Calculated properties

Within r2SCAN+U, BaNi₂TeO₈ (P1) is found to have a ρ of 4.94 g/cm^3 and a signed distance to the hull of all other phases (positive above) of 182 meV/atom.
Within r2SCAN+D4, AgHg₂PBr₂ (I4̄2d) is found to have a ρ of 6.81 g/cm^3 and a signed distance to the hull of all other phases (positive above) of 21 meV/atom.
the 4H polytype of SiC containing 10^20.2 Al dopant atoms/cm³ after growth at 2200 °C with anion share 1 was studied in HSE06 defect energies in mass action, where its common logarithm of the number of holes per cubic centimeter equals 19.21 and its chemical potential excess over saturation equals -0.0959 eV.
InSbSe₃ (R3m) was studied in rev-vdW-DF2, where its mean atomic volume equals 28.8 A^3/atom.
Within DFT (LDA), rock-salt rubidium iodide (Fm3̄m) is found to have a polycrystalline shear modulus in the Voigt-Reuss-Hill approximation of 6.43 GPa, a Young's modulus E in the Hill approximation of 16.80 GPa, an elastic modulus C11 of 37.65 GPa, an elastic modulus C12 of 2.85 GPa and an elastic modulus C44 of 2.80 GPa. In the lab, it shows a shear modulus of 5.03 GPa, a Young's modulus of 13.04 GPa (NaCl structure, polycrystal, 298 K, Voigt-Reuss-Hill average of single-crystal constants, from single-crystal elastic constants), a C11 of 25.85 GPa (rock salt, single crystal), a C12 of 3.6 GPa and a C44 of 2.8 GPa (295 K).
Within DFT-PBEsol, cubic barium dichloride (Fm3̄m) (remark: without LO-TO splitting) is found to have a top zone-centre optical mode of 166 1/cm.
An ultrathin sheet of As₂Br₂ClI₃ was studied in PBE+D3, where its theoretical VBM–CBM gap equals 2.38 eV.
B3 aluminium arsenide (+2% biaxial strain in the (111) plane, other dimensions held) was studied in DFT-PBEsol, where its hole eff. mass (directional harmonic avg.) equals 0.213 m_0, its energy difference ΔE with respect to the unstrained lattice equals 9.619 meV/atom and its mean biaxial stress (tension positive) equals 3.276 GPa.
Within r2SCAN0, caesium hexafluorophosphate (Pa3̄) is found to have a formation energy per atom of -3.15 eV atom⁻¹. In experiments on CsPF6 (Fm-3m), the formation enthalpy is -2379 kJ/mol (298 K).
Within r2SCAN+rVV10, Y₂B₃C₂ (Cmmm) is found to have a solar absorptance of a flat surface of 53 %, a plasmonic figure of merit −ε′/ε″ at 633 nm of 0.00, a reflectance (633 nm) of 37 %, a daylight transmittance at a film thickness of 10 nm of 51 %, a polarization-dependent reflectance difference (633 nm) of 18 points and a second-highest principal plasma energy divided by the highest of 0.83.
Within r2SCAN+rVV10, Mg2RuH4 (Cmcm) is found to have a mean atomic volume of 9.9 A^3/atom. Experiment gives Mg2RuH4 (Cmcm) a volume of 10.00 Å³/atom (diffraction).
Within DFT-HSE06, CsTaB2O6 (Pmn21) is found to have a theoretical Eg^dir of 5.37 eV, a theoretical Eg (with SOC) of 5.01 eV, a ρ of 4.89 g/cm^3 and a signed distance to the hull of all other phases (positive above) of -23 meV/atom.